[measured] Rb2TaCuSe4 (Fddd, Z = 8, diffraction): conventional cell volume = 1985 Å³, or 31.01 Å³ per atom
[measured] Po (α, cP1, Pm-3m, 1 atom, 298 K): conventional cell volume = 38.14 Å³, or 38.14 Å³ per atom
[measured] LiRhF6 (R-3, hexagonal axes, 24 atoms per cell, diffraction): conventional cell volume = 295.9 Å³, or 12.33 Å³ per atom
[measured] Fe8N (α'', I4/mmm, 18 atoms per cell, 293 K): conventional cell volume = 205.8 Å³, or 11.43 Å³ per atom
[measured] CaTa4O11 (P6322, Z = 2, diffraction): conventional cell volume = 410.8 Å³, or 12.84 Å³ per atom
[measured] CeGa4Os (Pmma, Z = 6, diffraction): conventional cell volume = 650.7 Å³, or 18.07 Å³ per atom
[measured] Sr2SnSe5 (P21212, Z = 8, 293 K, diffraction): conventional cell volume = 1727 Å³, or 26.99 Å³ per atom
[measured] Ta (beta-Ta, tetragonal sigma-phase type, P-421m, 30 atoms per cell, single crystal, 293 K, single-crystal XRD): conventional cell volume = 552.3 Å³, or 18.41 Å³ per atom
[measured] YbGa8Cu4 (I4/mmm, Z = 6, 296 K, diffraction): conventional cell volume = 1158 Å³, or 14.84 Å³ per atom
[measured] SnSe (Pnma, 8 atoms per cell, 295 K, powder XRD): conventional cell volume = 212.5 Å³, or 26.57 Å³ per atom
[measured] ThO2 (thorianite, Fm-3m, Z = 4, natural mineral, variable): conventional cell volume = 175.1 Å³, or 14.60 Å³ per atom
[measured] C15H6F3NOS2 (P-1, 56 atoms per cell, 93 K, diffraction): conventional cell volume = 644.2 Å³, or 11.50 Å³ per atom
[measured] Pu2O3 (α, body-centred cubic, Ia-3, Z = 16): conventional cell volume = 1335 Å³, or 16.68 Å³ per atom
[measured] NbSe2 (3R, R3m, hexagonal axes, Z = 3, phase reported at Nb excess x about 0.11): conventional cell volume = 194.6 Å³, or 21.62 Å³ per atom
[measured] YN (Fm-3m, Z = 4, diffraction): conventional cell volume = 116 Å³, or 14.50 Å³ per atom
[measured] W (bcc, Im-3m, 2 atoms per cell, 298 K): conventional cell volume = 31.26 Å³, or 15.63 Å³ per atom
[measured] Ce2O3 (hexagonal La2O3 type, P-3m1, Z = 1): conventional cell volume = 79.45 Å³, or 15.89 Å³ per atom
[measured] ZrC (fcc, Fm-3m, Z = 4): conventional cell volume = 103.3 Å³, or 12.91 Å³ per atom
[measured] CdAl2S4 (I-4, 14 atoms per cell, 295 K, synchrotron powder XRD): conventional cell volume = 309.2 Å³, or 22.09 Å³ per atom
[measured] PrPd2P2 (I4/mmm, 10 atoms per cell, powder XRD): conventional cell volume = 169.3 Å³, or 16.93 Å³ per atom
[measured] PrHSO5 (P21/c, 32 atoms per cell, 293 K, diffraction): conventional cell volume = 370.8 Å³, or 11.59 Å³ per atom
[measured] NaTiO2 (R-3m, hexagonal axes, Z = 3, 295 K, powder diffraction): conventional cell volume = 130.6 Å³, or 10.88 Å³ per atom
[measured] B (alpha-rhombohedral, R-3m, hexagonal axes, 36 atoms per cell, single crystal, 90 K, hexagonal setting, single-crystal X-ray diffraction): conventional cell volume = 262.3 Å³, or 7.29 Å³ per atom
[measured] SiO2 (β-quartz, P6222, 9 atoms per cell, single crystal, high-temperature phase, stable above 573 C): conventional cell volume = 119.6 Å³, or 13.29 Å³ per atom
[measured] AlBeB (MgAgAs type, F-43m, Z = 4): conventional cell volume = 119.8 Å³, or 9.99 Å³ per atom
[measured] MgDy (cubic, Pm-3m, Z = 1): conventional cell volume = 53.45 Å³, or 26.73 Å³ per atom
[measured] Hg2GeSe4 (I-4, 14 atoms per cell, 150 K, diffraction): conventional cell volume = 362.2 Å³, or 25.87 Å³ per atom
[measured] HfV2 (Fd-3m, 24 atoms per cell, polycrystal, powder X-ray diffraction): conventional cell volume = 403.3 Å³, or 16.80 Å³ per atom
[measured] Cs2NaVO4 (P21/m, Z = 2, diffraction): conventional cell volume = 322.2 Å³, or 20.14 Å³ per atom
[measured] Nb3Sn (Pm-3n, Z = 2, powder, Debye-Scherrer X-ray diffraction): conventional cell volume = 148.9 Å³, or 18.61 Å³ per atom
[measured] Au (Fm-3m, 4 atoms per cell, 293 K, diffraction): conventional cell volume = 67.52 Å³, or 16.88 Å³ per atom
[measured] CoTiSn (C1_b half-Heusler, F-43m, 12 atoms per cell, 298 K): conventional cell volume = 215.7 Å³, or 17.97 Å³ per atom